Simulation summary

Task: estimate the r2SCAN result for Nb3V3Ru2 [Amm2, No. 38] (1/1 SL).
Answer: average volume per atom 15.1 Å3/atom

Task: estimate the r2SCAN result for BaCaMgTe3 [Pnma].
Answer: average volume per atom 35.4 Å3/atom

Task: estimate the r2SCAN result for Sr3Ca3HfO8 [C2/m, No. 12] (uniaxially strained by -1% along [001]).
Answer: average volume per atom 15.9 Å3/atom

Q: What does r²SCAN+rVV10 give for Sn3NbTe5 [P3]?
A: The average volume per atom is 31.1 Å3/atom.

Q: What does CHGNet 0.3.0+D3(BJ) (machine-learned potential) give for TiSHCl [R3m, No. 160] (under biaxial strain of -0.8% in the (0001) plane)?
A: The average volume per atom is 14.5 Å3/atom.

Task: estimate the r2SCAN result for NiRhZn [P-3m1, No. 164].
Answer: average volume per atom 12.5 Å3/atom

Q: What does PBEsol give for Pd20ZnCd3 [I4/mmm, No. 139]?
A: The average volume per atom is 15.0 Å3/atom.

Q: What does HISS give for φ-AgIn2 [I4/mcm]?
A: The average volume per atom is 22.4 Å3/atom.
In the lab, AgIn2 (I4/mcm) shows a volume of 22.17 Å³/atom (diffraction).

Task: estimate the PBEsol result for Hf3Zr2CrN6 [P2/m, No. 10] (uniaxially strained by +1% along [100]).
Answer: average volume per atom 11.1 Å3/atom

Task: estimate the r²SCAN+U result for Ni2Fe3Sb(PO4)6 [R3, No. 146].
Answer: average volume per atom 12.1 Å3/atom

Q: What does r²SCAN+rVV10 give for BiSc2O5 [C2/c, No. 15]?
A: The average volume per atom is 13.4 Å3/atom.

Q: What does PBEsol give for LiYSe2 [P4/mmm, No. 123]?
A: The average volume per atom is 22.3 Å3/atom.

Q: What does PBEsol give for AgBaCoH6 [F-43m, No. 216]?
A: The average volume per atom is 10.6 Å3/atom.

Q: What does PBEsol give for Ba5SSe4 [Immm, No. 71]?
A: The average volume per atom is 34.4 Å3/atom.

Task: estimate the rVV10 result for CClN [R3m].
Answer: average volume per atom 19.1 Å3/atom
In experiments on CClN (Pmmn), the volume is 21.63 Å³/atom (diffraction).

Q: What does r²SCAN+rVV10 give for RhSiSe3Cl [C2/m, No. 12]?
A: The average volume per atom is 23.7 Å3/atom.